When C7H5ClN2O2 (space group P-1, No. 2) is calculated with r²SCAN+rVV10, the average partial charge on carbon by Bader partitioning is 0.61 e, the average partial charge on hydrogen by Bader partitioning is 0.17 e, the average partial charge on oxygen by Bader partitioning is -1.18 e, the average partial charge on nitrogen by Bader partitioning is -1.28 e and the average partial charge on chlorine by Bader partitioning is -0.17 e. We ran r²SCAN on Mg2ZrIn3 (space group Cmmm, No. 65) and found that its unscreened Drude plasma frequency ħω_p is 4.03 eV, its lowest principal unscreened plasma frequency is 3.60 eV, its lowest plasmon excitation energy is 12.64 eV, its solar absorptance αs (opaque) is 40 %, its VLT (10 nm film) is 14 % and its width of the hyperbolic region is 0.00 eV. We ran r²SCAN on K4Ru(NO2)6 (space group R-3) and found that its K c-axis RMS displacement at 298 K is 0.147 Å, its square root of the mean-square displacement (MSD) of K along an axis normal to c at 298 K is 0.157 Å, its Ru c-axis RMS displacement at 298 K is 0.111 Å, its square root of the mean-square displacement (MSD) of Ru along an axis normal to c at 298 K is 0.102 Å, its N c-axis RMS displacement at 298 K is 0.124 Å and its square root of the mean-square displacement (MSD) of N along an axis normal to c at 298 K is 0.121 Å. We ran r²SCAN on a random mixed crystal of BeTeS (7.7% S) (space group F-43m, No. 216) and found that its mixing energy per atom (ΔE_mix) is 22.4 meV/atom, its alloy interaction parameter is 0.631 eV per shared site, its volumetric mass density is 4.90 g cm⁻³ and its excess volume relative to Vegard's law is 0.0 %. We ran r²SCAN on the (100) face of YScCu2As4 (space group P4mm, No. 99) (outermost layer ScCuAs2, subsurface YCuAs2) and found that its WF is 4.5 eV. We ran MGGAC on spinel MgV2O4 (space group Fd-3m, No. 227) (remark: not the ground state) and found that its calculated E_gap is 0.0 eV. When defect chalcopyrite ZnGa2Se4 (space group I-4) is calculated with r²SCAN, the closest Ga–Se contact distance is 2.42 Å and the closest Zn–Se contact distance is 2.47 Å. We ran PBEsol+D3(BJ) on Cd3Zn3SeTe5 (space group P2/m, No. 10) (pressurized to 4.5 GPa) and found that its calculated E_gap is 0.0 eV. We ran r²SCAN on ordered YIn1.5Al1.5 (space group Pmmm, No. 47) and found that its B0 is 68 GPa. When ScWCu2C (space group P-1, No. 2) is calculated with r²SCAN, the volumetric mass density is 9.26 g cm⁻³, the energy above the lowest-energy combination of other phases is 47 meV/atom, the E_coh per atom is 5.74 eV/atom and the density of states at the Fermi level is 0.40 per eV per atom. When C13H11N3O5 (space group P2_1, No. 4) is calculated with r²SCAN+rVV10, the energy above the convex hull is 370 meV/atom, the E_coh per atom is 5.01 eV/atom and the volumetric mass density is 1.60 g cm⁻³. We ran r²SCAN with HSE06 band edges on Hf on Ba's site in Ba4Hf3O10 (space group I4/mmm) (site 4e at 0 0 0.3, in the growth that favours it most) (remark: further charges may be stable) and found that its formation energy at the VBM for charge state +2 is -4.72 eV and its formation energy at the VBM for charge state 0 is 4.34 eV. We ran r²SCAN on Cr4GaGeN2 (space group P-6m2, No. 187) and found that its density of states at the Fermi energy is 0.53 per eV per atom. When VIrPt2 (space group P4/mmm) is calculated with r²SCAN, the DOS(EF) (with SOC) is 0.94 per eV per atom and the E_coh (SOC) is 5.79 eV/atom. When NaCrSeS (space group R3m) is calculated with r²SCAN, the Na phonon band center is 162 cm^-1, the Cr phonon band center is 224 cm^-1, the Se phonon band center is 152 cm^-1 and the S phonon band center is 242 cm^-1. We ran r²SCAN on Na3AlO3 (space group C2/m, No. 12) and found that its formation energy from the elements is -2.2 eV/atom. When NaLaAuAs (space group F-43m) is calculated with PBEsol (remark: without LO-TO splitting), the top zone-centre optical mode is 177 cm^-1. When the (10-11) face of Sc16O15 (space group R-3m, No. 166) (outermost layer 4 Sc, subsurface 4 O, 4 Sc, 4 O, 4 Sc and 4 O) is calculated with r²SCAN, the WF is 3.2 eV. When C2H10N2O12S4Zn3 (space group C2/c) is calculated with r²SCAN+rVV10, the closest N–H contact distance is 1.03 Å, the closest H–C contact distance is 1.09 Å, the closest S–O contact distance is 1.53 Å and the closest Zn–O contact distance is 1.94 Å. When ScSbO4 (space group Cmmm, No. 65) is calculated with r²SCAN, the electron effective mass m* is 0.38 m_e. When antiferroelectric orthorhombic PbHfO3 is calculated with r²SCAN+D3, the static k value is 88. In experiments on PbHfO3 (Pbam), the static permittivity is 120 (powder, dielectric measurement at room temperature). We ran r²SCAN on the (001) face of CuNb3O8 (space group P2_1/c, No. 14) (outermost layer O, subsurface O, from the bulk band edges) and found that its surface electron affinity χ is 5.8 eV. We ran the study of doping limits (r²SCAN+rVV10, against HSE06's band edges) on LaYSe2F2 (space group R-3m, No. 166) and found that its p-type dopability limit above the valence band edge is 0.46 eV. When mobile holes (h⁺) in ordered Mg0.5Zn0.5Te (space group Pmn2_1, No. 31) is calculated with r²SCAN + SOC, the thermopower S with 1e+18 carriers/cm³ at 600 K is 592 μV/K, the thermopower S with 1e+19 carriers/cm³ at 600 K is 395 μV/K, the thermopower S with 1e+20 carriers/cm³ at 600 K is 209 μV/K and the thermopower S with 1e+21 carriers/cm³ at 600 K is 70 μV/K.